DFT results

compound & space group & case & functional & result \\
\hline
VS & Pmmn & - & r²SCAN & largest atomic moment 2.34 μB; magnetisation 0.00 T; lead of parallel spins over the best other order -242 meV per magnetic atom \\
Cs3KAuI2Cl & Pm & on the lattice of Cs3RbAuI2Cl & DD-r2SCANH & calculated band gap 5.31 eV \\
trigonal TiTeSe & P3m1, trigonal & - & r2SCAN+rVV10 & states at the Fermi level per eV per atom of its element (Ti 3d) 0.77; states at the Fermi level per eV per atom of its element (Te 5s) 0.005; states at the Fermi level per eV per atom of its element (Te 5p) 0.082; states at the Fermi level per eV per atom of its element (Se 4p) 0.11 \\
Cs2U2O7 & C2/m & (001) surface, ending in Cs over O & r²SCAN & calculated gap at face 1.93 eV \\
tetragonal PtAlO4 (platinum aluminum oxide) & I4_1md, tetragonal & - & r²SCAN & magnetic moment 0.17 μB/atom \\
orthorhombic Ba2HoInSe5 (barium holmium indium selenide) & Cmc2_1, orthorhombic & - & r2SCAN and r2SCAN+rVV10 & electronic permittivity 6.12; ionic permittivity 6.98; refractive index 2.47; birefringence 0.094; reflectance below the gap 0.180; electronic polarisability 40.0 Å³ per formula unit \\
tetragonal NaHgPS4 & I-4, tetragonal & - & HSE & calculated least direct gap 3.72 eV; calculated band gap with spin-orbit coupling 3.32 eV; calculated least direct gap with spin-orbit coupling 3.72 eV \\
monoclinic SnGeO3 & P2_1/c, monoclinic & n-type carriers & HSE06 + spin-orbit coupling & highest power factor over relaxation time (300 K) 3.3 ×10¹⁰ W/(m K² s); highest power factor over relaxation time (600 K) 9.3 ×10¹⁰ W/(m K² s); highest power factor over relaxation time (900 K) 17 ×10¹⁰ W/(m K² s) \\
cubic Pt3In7 intermetallic & Im-3m, cubic & holes & HSE06 + spin-orbit coupling & Seebeck coefficient at 900 K (doping 1e+18 per cm³) -3 μV/K; Seebeck coefficient at 900 K (doping 1e+19 per cm³) -3 μV/K; Seebeck coefficient at 900 K (doping 1e+20 per cm³) -3 μV/K; Seebeck coefficient at 900 K (doping 1e+21 per cm³) -5 μV/K \\
orthorhombic RbBaTaS4 (rubidium barium tantalum sulfide) & Pnma, orthorhombic & - & r2SCAN+rVV10 & highest mode slope 8.9 cm-1/GPa; highest mode Gruneisen parameter 0.56; least Gruneisen parameter of modes from 50 cm-1 0.14; bulk modulus 30 GPa \\
tetragonal Rb2RhCl2F4 & I4/mmm, tetragonal & - & r2SCAN shifted to the HSE06 gap & refractive index at long wavelengths 1.71; electronic permittivity 2.92; refractive index at 589 nm 1.76; birefringence at long wavelengths 0.171; birefringence at 589 nm 0.190; onset of direct absorption at 1 per μm 2.28 eV \\
KPO2NH & R-3 & P 2p core level, reference: CoP, in space group 62 & r²SCAN & binding energy from the valence band top 130.72 eV; binding energy shift 1.22 eV; initial state part of the shift -1.59 eV; screening part of the shift 2.81 eV \\
LiCoMnO4 & Imma & - & HSE & calculated least direct gap 3.51 eV \\
KAg3Zn2Cl8 & Pmn21 & - & a hybrid's calculation of manganese's light (HSE06 ΔSCF on r2SCAN+U's structure, scaled to measurement) & energy of Mn²⁺'s emission 2.31 eV \\
tetragonal Zr2SiSb3 & P-4m2, tetragonal & - & r²SCAN & absorption of a small sphere in water (400 to 700 nm) 9.0 μm²/μm³; absorption of a small sphere in water (700 to 1350 nm) 4.0 μm²/μm³ \\
monoclinic FeAsSe & P2/m, monoclinic & - & r²SCAN & magnetic moment 0.00 μB/atom \\